SnSTe (P3m1) by PBE+D3(BJ) → volume 26.1 A^3/atom
MgTiTeCl3 (P3m1) by r²SCAN+U+rVV10 → crystallographic density D<sub>x</sub> 3.48 g/cm^3, energy above the lowest-energy combination of other phases 59 meV atom⁻¹
RbK2As (Fm-3m) by r²SCAN+rVV10 → crystallographic density D<sub>x</sub> 3.02 g/cm^3, energy above the lowest-energy combination of other phases -1 meV atom⁻¹, atomization energy per atom 1.89 eV atom⁻¹
zinc-blende ZnS (F-43m), (001)-plane biaxial strain: -1% by PBEsol → transverse sound velocity v<sub>t</sub> of the polycrystalline aggregate 2.843 km/s, Debye temperature from elastic constants 355.1 K; vs measured: unstrained ZnS (F-43m): transverse speed of sound = 2.776 km/s (295 K, Voigt-Reuss-Hill average of measured elastic constants); unstrained ZnS (cubic, F-43m): Debye temperature = 330 K
TlPb<sub>2</sub>BiTe<sub>4</sub> (Cmmm) by r2SCAN → electronic part of the relative permittivity (ε<sub>el</sub>) 23.96
NiSnO<sub>3</sub> (R-3) by r²SCAN+U → crystallographic density D<sub>x</sub> 6.71 g/cm^3, energy above the lowest-energy combination of other phases 52 meV atom⁻¹
TbZrSb (I4/mmm), (001) surface by RPBE → DFT (RPBE) adsorption energy for H* -0.27 eV
α-GeTe (R3m), (0001)-plane biaxial strain: +1% by r2SCAN → CBM effective mass 0.21 mₑ
Li11Ta3O9F4 (Cm) by r²SCAN+rVV10 with independent particles and HSE06's gap → high-frequency dielectric constant ε<sub>∞</sub> in the independent-particle approximation 3.97, V-number 14.9, spread of the absorption onset energy E<sub>onset</sub> between polarisations 2.54 eV, maximum theoretical power conversion efficiency (PCE) of a solar absorber layer 500 nm thick 2.5 %
Ca<sub>2</sub>C<sub>3</sub> (Cmce) by r2SCAN → formation enthalpy -0.28 eV atom⁻¹
Sr<sub>2</sub>Ni<sub>5</sub>Ge<sub>3</sub> (R-3m) by r²SCAN+rVV10 → theoretical energy band gap 0.00 eV
Cs2GeBr2F4 (I4/mmm) by HSE06 → theoretical energy band gap 5.01 eV
Ti<sub>2</sub>V<sub>2</sub>BeC<sub>4</sub> (P3m1) by r2SCAN → formation enthalpy -0.67 eV atom⁻¹
HfNbC<sub>2</sub> (R-3m) by PBEsol → lowest zone-center optical phonon frequency (negative if imaginary) 153.5 cm-1, phonon-limited basal-plane resistivity at 300 K 19.24 μΩ cm, ρ<sub>c</sub> (phonon-limited, 300 K) 16.93 μΩ cm, electron-phonon mass enhancement parameter λ 0.546, 300 K electron mean free path 5.982 nm
SrRhH<sub>7</sub> (R3m), non-spin-polarized by r2SCAN → formation enthalpy -0.32 eV atom⁻¹
gamma-Mg<sub>2</sub>SiO<sub>4</sub>, ε_[001] = +1.6%, uniaxial by PBEsol → crystallographic density D<sub>x</sub> 3.519 g/cm^3, nearest-neighbor distance averaged over all atoms 1.785 Å, distance from silicon to the closest atom in its first coordination shell 1.676 Å, first-shell Si bond distance (max.) 1.676 Å, avg. transverse strain ε<sub>T</sub> -0.393 %; vs measured: unstrained Mg2SiO4 (γ spinel, Fd-3m): density = 3.55 g/cm³ (298 K, magnesium end-member)
KNi2AlO6 (P-31m) by PBEsol → Raman shift of the strongest line above 50 cm⁻¹ 602 cm-1, dS/dΩ of the strongest Raman line with ω > 50 cm⁻¹ 1927.8 10⁻⁹ per cm and steradian, total Raman dS/dΩ (non-LO modes with ω > 50 cm⁻¹) 3861.2 10⁻⁹ per cm and steradian, area of the dominant Raman line normalised to that of the whole spectrum 50 %, ω<sub>max</sub>(Γ) without LO-TO splitting 669 cm-1
SrP5 (P21/m) by r2SCAN → ω<sub>max</sub>(Γ) without LO-TO splitting 500 cm-1, frequency of the lowest-lying optical mode 79 cm-1, RMS phonon frequency 285 cm-1
3R-AgInO<sub>2</sub>, +1% biaxial strain in (0001), no Poisson relaxation by SCAN → CBM effective mass 0.31 mₑ
Cs<sub>2</sub>AuAs (P3<sub>1</sub>21) by r2SCAN → net magnetic moment μ 0.00 μB/atom
ZnSiN<sub>2</sub> (P3m1), (0001)-plane biaxial strain: -1% by PBEsol → bulk elastic modulus 197 GPa
Cs<sub>3</sub>Rh<sub>6</sub>Pb<sub>2</sub>Bi<sub>4</sub> (I4/mmm) by r²SCAN, from the Fermi surface → average plasma frequency ω<sub>p</sub> 2.77 eV
Ni<sub>4</sub>Zn<sub>3</sub>Ge (Im-3m) by r2SCAN → crystallographic density D<sub>x</sub> 8.94 g/cm^3, energy above the lowest-energy combination of other phases 19 meV atom⁻¹, atomization energy per atom 3.60 eV atom⁻¹, DOS at the Fermi level 0.50 per eV per atom
LiSiBO<sub>4</sub> (I-4) by r2SCAN → crystallographic density D<sub>x</sub> 2.77 g/cm^3, atomization energy per atom 6.17 eV atom⁻¹
WRePt2 (Cmcm) by r2SCAN → volume 15.0 A^3/atom
Hg2SiO4 (I41/a) by HSE06 → theoretical minimum direct energy gap 4.50 eV, crystallographic density D<sub>x</sub> 6.36 g/cm^3, energy above the lowest-energy combination of other phases 15 meV atom⁻¹
HfAs<sub>2</sub>Se<sub>2</sub> (P-3m1), temperature: 300 by Boltzmann equation in PET-MAD, on a structure that the potential relaxed and DFT didn't → isotropic average of the lattice thermal conductivity κ<sub>l</sub> at 300 K from MLP-based BTE calculations 10.96 W m⁻¹ K⁻¹, phonon thermal conductivity in the direction of highest conductivity at 300 K from Boltzmann transport calculations with an ML potential 16.24 W m⁻¹ K⁻¹, phonon thermal conductivity κ<sub>ph</sub> in the direction where it is lowest, from the Boltzmann equation with an ML potential at 300 K 0.40 W m⁻¹ K⁻¹, anisotropy factor κ<sub>lat</sub>(max)/κ<sub>lat</sub>(min) at T = 300 K from the BTE with MLIP force constants 40.79, average isotopically pure lattice thermal conductivity at 300 K (BTE, machine-learning potential) 11.01 W m⁻¹ K⁻¹, average phonon linewidth as a percentage of frequency at 300 K from a BTE calculation with a machine learning potential (MLP) 1.8 %
Rb<sub>2</sub>GeTeO<sub>6</sub> (R3) by AFQMC on cohesion (against r²SCAN) → AFQMC correction to the cohesive energy 0.00 eV atom⁻¹
Hf2NbRe3 (Ama2) by r2SCAN → net magnetic moment μ 0.00 μB/atom
NiCrO<sub>3</sub> (R3c) by r²SCAN+rVV10 → DOS at the Fermi level 0.185 per eV per atom
GaBPSb (P3m1), (0001)-plane biaxial strain: +1% by PBEsol → volume 19.3 A^3/atom
SmTh<sub>2</sub>Al<sub>6</sub> (P6/mmm), interstitial H (H<sub>i</sub>) by r2SCAN (remark: 4f moments left out) → binding energy of a single interstitial H atom 0.35 eV, volume change on inserting one H atom -1.1 Å³, change in total magnetic moment of the cell on adding one H atom 0.00 μB